[r²SCAN+SOC] Ag5AsSe4 (P1), holes (remark: The undoped crystal's own electrons and holes change the coefficient by 10 μV/K or more up to 10¹⁸ per cm³ at 900 K, and the second set's often at heavier doping and lower temperature too. Those values hang on the gap, and on giving electrons and holes the same relaxation time. r2SCAN usually makes a gap too narrow. HSE06 gives these bands a gap of 1.52 eV): largest ratio of power factor to scattering time at 300 K = 7.1 ×10¹⁰ W/(m K² s), largest ratio of power factor to scattering time at 600 K = 14 ×10¹⁰ W/(m K² s), largest ratio of power factor to scattering time at 900 K = 18 ×10¹⁰ W/(m K² s)
[r2SCAN] Ru3B (P-3m1, No. 164): magnetic moment = 0.00 μ_B/atom
[r²SCAN+rVV10] KTaOBr4 (C2, No. 5): me* = 1.80 m_0
[r²SCAN+rVV10] K2Sc2Sb2S (I4/mmm, No. 139): C_abs/V of a small sphere in water (400–700 nm) = 13 μm²/μm³, C_abs/V of a small sphere in water (700–1350 nm) = 4.0 μm²/μm³
[r²SCAN+U+rVV10] CsCrVCl6 (P312, No. 149): cesium electric field gradient (Vzz) = -9.45 ×10²¹ V/m², ηQ(Cs) = 0.00, abs(CQ) for Cs = 0.784 MHz, highest ν_NQR(Cs) = 0.168 MHz, chromium electric field gradient (Vzz) = 0.35 ×10²¹ V/m², ηQ(Cr) = 0.00
[r2SCAN] NbP2S8 (P-4n2, No. 118): highest linear electro-optical (Pockels) coefficient = 0.97 pm/V, (n³r)_max = 9.79 pm/V, max. EO figure of merit n³r/εr (εr parallel to the field) = 1.63 pm/V
[r2SCAN] YSc3(BO3)4 (P-1), (010) surface, ending in 2 O over YScB2O2, from the bulk band edges: valence band maximum below the vacuum level = 7.17 eV
[r2SCAN] Y2Sc4Si3O2 (I4/mmm, No. 139): elastic constant C11 = 200 GPa, elastic constant C12 = 84.8 GPa, elastic constant C13 = 45.3 GPa, elastic constant C33 = 190 GPa, elastic constant C44 = 60.4 GPa, elastic constant C66 = 92.7 GPa
[r²SCAN+rVV10] Ta2O5-La2O3-SiO2-TiO2 glass (28.6 mol% SiO2, 16.7 mol% La2O3 and 12.7 mol% TiO2, balance Ta2O5) (remark: a learned potential made the glass): cv (harmonic, 500 K) = 0.404 J/g·K, cv (harmonic, 600 K) = 0.420 J/g·K
[HSE06+SOC] Al3BC (P6_3/mmc, No. 194): intrinsic σ/τ at 600 K = 0.00066 ×10¹⁸ per Ω m s, intrinsic σ/τ at 900 K = 0.030 ×10¹⁸ per Ω m s
[r²SCAN+rVV10 with HSE06 band edges] hexagonal AuSn(10-11)/hexagonal CdSe(10-10) Schottky contact (remark: this method failed a lab check: a barrier's change between two metals on one substrate): Schottky barrier Φn = 0.434 eV, Schottky barrier Φp = 1.02 eV
[r²SCAN+U] VP4O12 (C2/c, No. 15): 3d-projected electron count per V site in the occupied bands = 2.9, VBM-referenced center of mass of the occupied V 3d partial DOS = -3.64 eV, 3p-projected electron count per P site in the occupied bands = 1.1, VBM-referenced center of mass of the occupied P 3p partial DOS = -6.36 eV, 2p-projected electron count per O site in the occupied bands = 4.9, VBM-referenced center of mass of the occupied O 2p partial DOS = -3.86 eV
[r2SCAN] Ca3Mg2Cu4 (C2/m, No. 12): real permittivity ε′ at 633 nm = -12, imaginary part of the dielectric function at 633 nm = 7.4
[r²SCAN+rVV10 with HSE06 band edges] chalcopyrite silver gallium selenide, substitutional Tm impurity at the Ag site, under the most favorable growth conditions for the defect (remark: further charges may be stable): energy of defect formation with the Fermi level at the gap centre = 1.80 eV
[r2SCAN] ZrNb2MoS8 (P3m1) (remark: doubtful: it includes the strain energy of another functional's geometry): ΔEf = -1.22 eV per atom
[r2SCAN] Mg2InN (R-3m): real permittivity ε′ at 633 nm = -7.0, imaginary part of the dielectric function at 633 nm = 4.0
[HSE06] Ca(PF6)2 (P-4m2): calculated energy band gap of an isolated layer = 10.53 eV
[r²SCAN+rVV10] AlZrBr7 (Pc, No. 7): electron density-of-states effective mass = 13 m_0, electron effective density of states (Nc) at 300 K = 1.2e+21 cm⁻³, spacing of the two lowest CBs = 0.00 eV, hole effective mass = 12 m_0, hole density-of-states effective mass = 11 m_0, Nv at 300 K = 9.3e+20 cm⁻³
[HSE06] SmRuGe (P4/nmm, No. 129): volume = 22.1 Å^3/atom; vs expt.: SmRuGe (Pnma): volume 19.11 Å³/atom (diffraction)
[rev-vdW-DF2] TeSe4 (Cc, No. 9): volume = 30.9 Å^3/atom
[HSE06+BSE] CoAlCl6 (C2/m, No. 12): lowest bright exciton energy = 2.902 eV
[r2SCAN] Zr3V2C5 (C2/m, No. 12), neutral C vacancy defect (next to 1 V and 5 Zr), supercell of 30 atoms: avg. 1NN radial relaxation around the defect (+ outward, − inward) = 0.089 Å, maximum atomic displacement in the host lattice = 0.249 Å
[r2SCAN] AgAu7Ga3 (C2/m, No. 12): unscreened free-carrier plasma energy ħω_p = 5.85 eV, minimum unscreened ħω_p over polarizations = 5.54 eV, lowest volume plasmon energy Ep = 10.58 eV, −ε′/ε″ (633 nm) = 1.2, solar absorptance of an opaque sample = 24 %, T_lum (film thickness 10 nm) = 25 %
[r2SCAN] SrPt6P2 (Pa-3): 5d-projected electron count per Pt site in the occupied bands = 9.0, occupied Pt 5d band center relative to the Fermi level = -3.43 eV, 3p-projected electron count per P site in the occupied bands = 3.5, occupied P 3p band center relative to the Fermi level = -5.72 eV